First-principles data

rhombohedral CdZn₄Te₅ (R3m) by r2SCAN meta-GGA -> hole mass (harmonic mean over directions) 0.316 m_e
monoclinic Ga₂TeSeS (Cc) by HSE06 hybrid DFT -> computed least direct gap 1.95 eV, computed band gap with spin-orbit coupling 1.85 eV, computed least direct gap with spin-orbit coupling 1.85 eV
hexagonal Y₆Ge₁₇ (P6₃/mcm) by r2SCAN meta-GGA -> formation energy -0.41 eV per atom
Sc2Co3Si (P63/mmc) by r2SCAN meta-GGA -> rms displacement along one axis at 0 K (Sc) 0.045 Å, rms displacement along one axis at 0 K (Co) 0.040 Å, rms displacement along one axis at 0 K (Si) 0.048 Å
orthorhombic KNaSnF₆ (Pna2₁) by r2SCAN meta-GGA -> mean Bader charge (K) 0.91 e, mean Bader charge (Na) 0.91 e, mean Bader charge (Sn) 2.83 e, mean Bader charge (F) -0.78 e
V2FePd (P4/mmm) by r2SCAN meta-GGA -> absorption of a small sphere in water (400 to 700 nm) 9.5 μm²/μm³, absorption of a small sphere in water (700 to 1350 nm) 3.0 μm²/μm³
Sc2ZrPb3B4 (P-6m2) by r2SCAN meta-GGA -> volume 16.7 Å³ per atom
trigonal SrZn₂P₂ (0001)/rhombohedral TlBiS₂ (0001) interface by r²SCAN+rVV10 -> work of separation 0.343 J/m², shortest distance across 2.75 Å, interface dipole 0.634 eV
orthorhombic PbMnSBr₂ (Pnma) by r²SCAN+U+rVV10 -> volume 26.2 Å³ per atom
NaCuHfS3 (Cmcm) by r2SCAN meta-GGA -> field gradient Vzz (Na) 0.26 ×10²¹ V/m², field gradient's asymmetry (Na) 0.14, quadrupole coupling size (Na) 0.661 MHz, highest NQR line (Na) 0.331 MHz, field gradient Vzz (Cu) -0.64 ×10²¹ V/m², field gradient's asymmetry (Cu) 0.21
rhombohedral PdNiSi₄ (R3̄m) by DFT (PBEsol) -> lowest optical phonon at the zone centre (negative if imaginary) 69.61 cm⁻¹, resistivity from phonons at 300 K (in the basal plane) 19.13 μΩ cm, resistivity from phonons at 300 K (along c) 22.11 μΩ cm, electron-phonon coupling constant λ 0.500, electrons' mean free path at 300 K 7.023 nm
wurtzite BeO, vacancy-assisted diffusion of substitutional Ti on Be sites, charge state 0 by r2SCAN meta-GGA -> migration barrier (within the (0 0 1) plane) 2.40 eV, top of the highest hop in which the guest moves 0.66 eV, upper bound on the migration barrier (in all three dimensions) 2.72 eV
ZnGa2S4 (I-42m) by HISS+SOC -> highest zone-centre vibration of the computed cell 383.1 cm⁻¹
IrGe4 (Ccce) by r2SCAN meta-GGA -> states at the Fermi level 0.22 per eV per atom
orthorhombic Pd₃Pt₃B₂ (Cmcm) by r2SCAN meta-GGA -> interband ε2 (3 eV) 13, interband ε2 (5 eV) 7.7
orthorhombic YCuS₂(100) slab (Pnma), top layer S, then Y, from the bulk band edges by HSE06 hybrid DFT -> surface electron affinity 3.56 eV
face-centered cubic Rh (110) on top of palmierite-type Ba₃V₂O₈ (011̄2) by r²SCAN+rVV10 with HSE06 band edges (remark: this method failed a lab check: a barrier's change between two metals on one substrate) -> electron barrier 1.81 eV, hole barrier 3.54 eV
tetragonal Bi₂O₂Se (I4/mmm), uniaxial [100] strain of -1% by DFT (PBEsol) -> lowest optical phonon at the zone centre (negative if imaginary) 53.76 cm⁻¹, mean lattice thermal conductivity at 300 K 2.751 W/(m K), lattice thermal conductivity across the c axis at 300 K 3.320 W/(m K), lattice thermal conductivity along the c axis at 300 K 1.613 W/(m K), mean lattice thermal conductivity at 300 K with a single isotope of each element 2.772 W/(m K) [measured: unstrained Bi2O2Se (I4/mmm): thermal conductivity 1 W/(m K) (polycrystal, 295 K, measured total); unstrained Bi2O2Se (I4/mmm): thermal conductivity 1.74 W/(m K) (single crystal, in the basal plane, 300 K, frequency-domain thermoreflectance), thermal conductivity 0.92 W/(m K) (single crystal, along c, 300 K, frequency-domain thermoreflectance)]
amorphous Al58Si42 oxynitride with 50% N by r2SCAN meta-GGA (remark: a learned potential made the glass) -> static dielectric constant 8.667
cubic HfTaW₄ (F4̄3m) by r2SCAN meta-GGA -> field gradient Vzz (Hf) 0.00 ×10²¹ V/m², field gradient Vzz (Ta) 0.00 ×10²¹ V/m², field gradient Vzz (W) -17.6 ×10²¹ V/m², field gradient's asymmetry (W) 0.00
Rb2S3 (Cmc21) by r²SCAN+rVV10 and r²SCAN -> strongest Raman line 463 cm-1, strongest Raman line percent of area 38, strongest Raman line efficiency 990 ×10⁻⁹ per cm per sr, total Raman efficiency 2600 ×10⁻⁹ per cm per sr, mean electronic permittivity 3.66
rhombohedral WSSe (R3m) by optB86b-vdW -> computed band gap 0.82 eV [measured: WSSe (P3m1): optical gap 1.89 eV (film, 1 layer, 4 K, reflectance contrast and photoluminescence)]
cubic Cu₄Al (P2₁3), +2% isotropic strain within the (110) plane by EAM (force field) -> volume 13.3 Å³ per atom
ZrO₂/AuGa interface by r²SCAN with HSE06 band edges (remark: a learned potential made the glass; doubtful) -> hole barrier 3.84 eV
K2PtCl6-type Cs₂TcCl₆ by r²SCAN+rVV10 -> rms displacement along one axis at 0 K (Cs) 0.049 Å, rms displacement along one axis at 0 K (Tc) 0.042 Å, rms displacement along one axis at 0 K (Cl) 0.062 Å
monoclinic In₃Ga₅N₈ (Cm) by HSE06 hybrid DFT -> computed widest gap near the Fermi level 1.942 eV, computed gap between filled and empty levels 1.942 eV
monoclinic K₃InF₆ (P2₁/c) by r2SCAN meta-GGA -> field gradient Vzz (In) 1.33 ×10²¹ V/m², field gradient's asymmetry (In) 0.42, quadrupole coupling size (In) 24.9 MHz, highest NQR line (In) 4.09 MHz
orthorhombic YBO₂Te (Cmc2₁) by r2SCAN meta-GGA -> highest phonon frequency 1566 cm-1, highest longitudinal phonon frequency at gamma 1566 cm-1, mean phonon frequency 446 cm-1, Debye temperature of the mean phonon frequency 856 K, widest phonon gap 130 cm-1, zero point energy 83.0 meV/atom
orthorhombic La₃RhAu (Cmcm) by r2SCAN meta-GGA -> states at the Fermi level 0.86 per eV per atom
orthorhombic LaNi₄Pd (Cmmm) by r2SCAN meta-GGA -> shear modulus 60.1 GPa, Young's modulus 158 GPa, Poisson ratio 0.32, density 8.93 g/cm³, hydrostatic bulk modulus 143 GPa, universal anisotropy index 0.27
orthorhombic Zr₂CSi(100) slab (Pmn2₁), 4.8 Å thick layer by DFT (PBEsol) -> surface energy 2.10 J/m²
ZrTe2Br2 (C2/m) by r²SCAN+rVV10 shifted to the HSE06 gap -> refractive index at long wavelengths 2.93, electronic permittivity 8.61, refractive index at 589 nm 4.07, birefringence at long wavelengths 0.668, birefringence at 589 nm 2.404, onset of direct absorption at 1 per μm 1.47 eV